Measured properties

compound	unit cell volume (measured) [Å³]
Cs2TeI6 (Fm-3m, 36 atoms per cell, 10 K, time-of-flight neutron powder diffraction)	1557
CdGeAs2 (chalcopyrite, I-42d, 16 atoms per cell, 298 K)	396.1
BiIrS (P213, Z = 4)	231.8
GdSiRu (P4/nmm, Z = 2, diffraction)	114.7
LaOs4As12 (filled skutterudite, Im-3, Z = 2)	623.6
Ge2Sb2Te5 (alloy, P-3m1, Z = 1, resonant single-crystal synchrotron X-ray diffraction)	267.2
H10C4N2O (P21/c, Z = 4, 150 K, diffraction)	557.6
Rb2BeF4 (Pnma, Z = 4, diffraction)	453.9